Computed values

compound & space group & system & method & result & measured \\
\hline
YbRu$_2$Si$_2$ & #139 & - & PBEsol, quasi-harmonic to first order, at constant pressure, with the electrons' part, if any & C$_p$ at 300 K (PBEsol) 115.5 J/(mol K) & - \\
In2AlN3 & P-3m1 & - & GGA-PBEsol & standard entropy at 298.15 K 120.60 J/(mol K) & - \\
BaBe$_3$O$_4$ & #190 & - & PBEsol, quasi-harmonic to first order, at constant pressure & C$_p$ at 300 K (PBEsol) 128.8 J/(mol K) & - \\
LiMg$_2$Pt$_2$ & #71 & - & PBEsol, harmonic, at constant volume & constant-volume heat capacity at 298 K (PBEsol, harmonic approximation) 112.5 J/(mol K) & - \\
GeO2 & I41/amd & - & PET-OMAD-S (machine-learned potential) & frequency of the lowest Γ-point optical mode (negative values denote imaginary frequencies) 191.3 cm-1; coefficient of linear expansion at 300 K averaged over the three principal axes 4.935 ×10⁻⁶ K⁻¹; overall Grueneisen parameter (T = 300 K) 0.930; C$_p$ at 300 K 53.22 J/(mol K); standard entropy at 298.15 K 47.61 J/(mol K) & GeO2 (amorphous): linear thermal expansion coefficient = 6 10⁻⁶/K (glass), heat capacity = 52 J/(mol K) (293 K); GeO2 (rutile, P42/mnm): Grüneisen parameter = 1.166 (293 K, thermal, from Hill average bulk modulus, ultrasonic pulse); GeO2 (tetragonal, P42/mnm): standard entropy = 39.71 J/(mol K) (298 K) \\
Sm$_2$CoAlO$_6$ & #148 & - & r²SCAN+U, quasi-harmonic to first order, at constant pressure, with the electrons' part, if any & C$_p$(300 K) from r2SCAN+U 190 J/(mol K) & - \\
PbCdSe2 & R-3m & - & PET-OMAD-S (machine-learned potential) & frequency of the lowest Γ-point optical mode (negative values denote imaginary frequencies) 62.76 cm-1; coefficient of linear expansion at 300 K averaged over the three principal axes 21.07 ×10⁻⁶ K⁻¹; overall Grueneisen parameter (T = 300 K) 2.262; C$_p$ at 300 K 102.20 J/(mol K); standard entropy at 298.15 K 192.44 J/(mol K) & - \\
delafossite copper aluminum oxide (CuAlO2) & #166 & under an applied pressure of 4 GPa & GGA-PBEsol & frequency of the lowest Γ-point optical mode (negative values denote imaginary frequencies) 152.1 cm-1; coefficient of linear expansion at 300 K averaged over the three principal axes 5.929 ×10⁻⁶ K⁻¹; basal-plane linear expansion coefficient α$_⊥$ at 300 K 8.392 ×10⁻⁶ K⁻¹; linear thermal expansivity along c at 300 K 1.002 ×10⁻⁶ K⁻¹; overall Grueneisen parameter (T = 300 K) 1.133; C$_p$ at 300 K 70.12 J/(mol K) & CuAlO2 (delafossite, R-3m) at ambient pressure: linear thermal expansion coefficient = 4.1 10⁻⁶/K (along c), linear thermal expansion coefficient = 4.1 10⁻⁶/K (along c, 298 to 1273 K) \\
NaBa$_3$Nd$_2$Zn$_{12}$ & #44 & - & a learned potential, harmonic, on a structure that the potential relaxed and DFT didn't & upper-to-lower edge frequency ratio of the lowest phonon band gap (machine-learning potential, 1 if no gap) 1; zero-point energy from a machine-learned potential 19.4 meV/atom; vibrational entropy at 298 K from a machine-learning potential 799 J/(mol K) & - \\
Au$_3$In & #59 & element: Au & a learned potential, harmonic, at constant volume, on a structure that the potential relaxed and DFT didn't & harmonic heat capacity at 298 K by a learned potential 98.0 J/(mol K) & - \\
bismuth sulfobromide (BiSBr) & #62 & - & PBEsol, harmonic & top-to-bottom frequency ratio of the lowest-lying gap in the PBEsol phonon spectrum (1 when there is no gap) 1.06; phonon zero-point energy (ZPE) with the PBEsol functional 23.6 meV/atom; S$_{vib}$ (298 K, PBEsol) 128.1 J/(mol K) & standard entropy = 133.9 J/(mol K) (298 K, from decomposition pressure functions) \\
potassium iodide (KI) & #225 & - & GGA-PBEsol & coefficient of linear expansion at 300 K averaged over the three principal axes 40.87 ×10⁻⁶ K⁻¹; overall Grueneisen parameter (T = 300 K) 1.575; C$_p$ at 300 K 52.12 J/(mol K); standard entropy at 298.15 K 106.80 J/(mol K) & linear thermal expansion coefficient = 43 10⁻⁶/K (313 K), Grüneisen parameter = 1.41, heat capacity = 13.16 cal/(mol K) (298 K), standard entropy = 106.3 J/(mol K) (298.15 K, evaluated compilation) \\